## Sr2ZnReO6 (I4/m)
HSE06 results
computed direct band gap: 0.80 eV

## C14H14N2O (P-1)
HSE06 results
computed direct band gap: 2.87 eV
computed band gap with SOC: 2.83 eV

## HgZnF4 (#13)
HSE06 results
computed direct band gap: 3.96 eV
computed band gap with SOC: 3.71 eV

## CrF5 (#15)
HSE06 results
computed direct band gap: 2.48 eV

## Cr2Se2S (#60)
HSE06 results
computed direct band gap: 0.92 eV

## RbLuS2 (#166)
HSE06 results
computed direct band gap: 4.12 eV
computed band gap with SOC: 3.17 eV
observed: RbLuS2 (R-3m): band gap 4.0 eV (doped, band edge in photoluminescence excitation)

## Rb2K2IrO4 (#12)
HSE06 results
computed direct band gap: 2.37 eV

## Mg2IrH7 (#166)
HSE06 results
computed direct band gap: 5.32 eV
computed band gap with SOC: 4.99 eV
computed direct band gap with SOC: 5.33 eV

## Tl2SnI4 (Cmmm)
r²SCAN+rVV10 results
computed direct band gap: 2.13 eV
computed band gap with SOC: 1.74 eV

## Tb2SnS5 (#55)
HSE06 results
remark: 4f levels left out
computed direct band gap: 0.98 eV
computed band gap with SOC: 0.92 eV
computed direct band gap with SOC: 0.98 eV

## Mn(HSO4)2 (#14)
r²SCAN+U results
computed direct band gap: 5.40 eV

## Rb2PoBr6 (#87)
HSE06 results
computed direct band gap: 3.55 eV
computed band gap with SOC: 2.34 eV
computed direct band gap with SOC: 2.71 eV

## Na2BaCuV2O8 (#15)
r²SCAN results
computed direct band gap: 1.78 eV

## AgZn2AlS4 (#31)
HSE06+D3 results
computed direct band gap: 3.41 eV
mass density: 4.11 g cm⁻³
energy relative to competing phases: 9 meV/atom

## Li5Mn3Cr2O10 (#2)
HSE06 results
computed direct band gap: 2.86 eV

## LaAlN2 (#19)
PBEsol results
computed direct band gap: 2.29 eV
computed band gap with SOC: 2.11 eV

## PbTcO4Br (#12)
HSE06 results
computed direct band gap: 2.76 eV
computed band gap with SOC: 2.61 eV
computed direct band gap with SOC: 2.69 eV

## Ta2Pd3Se8 (Pbam)
HSE06 results
computed direct band gap: 1.30 eV
computed band gap with SOC: 1.23 eV
computed direct band gap with SOC: 1.28 eV

## Cs3La3HfS8 (#166)
r²SCAN+rVV10 results
computed direct band gap: 2.43 eV
computed band gap with SOC: 2.38 eV

## AuCr(SO4)2 (#12)
HSE06 results
computed direct band gap: 3.53 eV
computed band gap with SOC: 3.24 eV

## TmWO4Cl (#2)
HSE06 results
remark: 4f levels left out
computed direct band gap: 5.01 eV
computed band gap with SOC: 4.68 eV
computed direct band gap with SOC: 4.95 eV

## rock-salt NaCl, with r2SCAN cell and atomic positions
HISS results
computed direct band gap: 7.29 eV
observed: band gap 8.8 eV (single crystal, approximate, from Wannier-Mott exciton series limit)

## CsLaCo2Br8 (R-3)
HSE06 results
computed direct band gap: 3.74 eV

## Ca3SbBr3 (#221)
HSE06 results
computed direct band gap: 2.45 eV
computed band gap with SOC: 2.27 eV
computed direct band gap with SOC: 2.27 eV